Simulation summary

## tetragonal La₂O₂Te [I4/mmm], under biaxial strain of +3% in the (001) plane
DFT-PBEsol results
frequency of the lowest Γ-point optical mode (negative values denote imaginary frequencies): 64.28 cm^-1
κ_l,avg (300 K): 5.289 W/(m·K)
lattice contribution to the thermal conductivity normal to the c axis at 300 K: 6.438 W/(m·K)
lattice contribution to the c-axis thermal conductivity at 300 K: 2.990 W/(m·K)
directionally averaged lattice thermal conductivity at 300 K without isotope scattering: 5.380 W/(m·K)

## rhombohedral AlBNAs [R3m]
DFT-PBEsol results
frequency of the lowest Γ-point optical mode (negative values denote imaginary frequencies): 151.5 cm^-1

## AlB2-type TiB₂
DFT-r2SCAN results
frequency of the lowest Γ-point optical mode (negative values denote imaginary frequencies): 520.1 cm^-1
ρ_ph(300 K) in the ab plane: 6.399 micro-ohm cm
300 K lattice-scattering resistivity along c: 8.089 micro-ohm cm
dimensionless electron–phonon coupling λ_el-ph: 0.126
electron mean free path (EMFP) at 300 K: 37.45 nm
observed: resistivity = 7 μΩ cm, resistivity = 6.5 μΩ cm (single crystal, along c, 293 K)

## K3BrO [Pm-3m]
DFT-PBEsol results
frequency of the lowest Γ-point optical mode (negative values denote imaginary frequencies): 50.36 cm^-1

## cubic Li₂S, sheared by +3% between the [110] and [001] axes
PET-OMAD-S (machine-learned potential) results
frequency of the lowest Γ-point optical mode (negative values denote imaginary frequencies): 316.6 cm^-1

## Lu [P63/mmc], +2% uniaxial strain along [0001], other dimensions held
DFT-PBEsol results
frequency of the lowest Γ-point optical mode (negative values denote imaginary frequencies): 69.21 cm^-1
ρ_ph(300 K) in the ab plane: 58.59 micro-ohm cm
300 K lattice-scattering resistivity along c: 28.41 micro-ohm cm
dimensionless electron–phonon coupling λ_el-ph: 0.600
electron mean free path (EMFP) at 300 K: 2.445 nm
observed: unstrained Lu (P63/mmc): resistivity = 76.6 μΩ cm (in the basal plane, 295 K, handbook value), resistivity = 34.7 μΩ cm (single crystal, along c, 298 K), electron–phonon coupling constant = 0.31

## B1 CaSe, under biaxial strain of -2% in the (001) plane
DFT-PBEsol results
frequency of the lowest Γ-point optical mode (negative values denote imaginary frequencies): 168.7 cm^-1
κ_l,avg (300 K): 18.46 W/(m·K)
lattice contribution to the thermal conductivity normal to the c axis at 300 K: 20.30 W/(m·K)
lattice contribution to the c-axis thermal conductivity at 300 K: 14.80 W/(m·K)
directionally averaged lattice thermal conductivity at 300 K without isotope scattering: 20.12 W/(m·K)

## B2 RuAl [Pm-3m], under biaxial strain of +1.6% in the (001) plane
SevenNet-0 (machine-learned potential) results
frequency of the lowest Γ-point optical mode (negative values denote imaginary frequencies): 170.6 cm^-1